First-principles data

We ran LDA+U on ferberite (FeWO4) [P2/c] (+2.25% biaxial strain in the (001) plane, other dimensions held) and found that its largest atomic spin magnetic moment is 3.598 μB. Experiment gives FeWO4 (P2/c) an ordered moment of 4.75 μB (for Fe, at 30 K, by neutron diffraction, on a powder).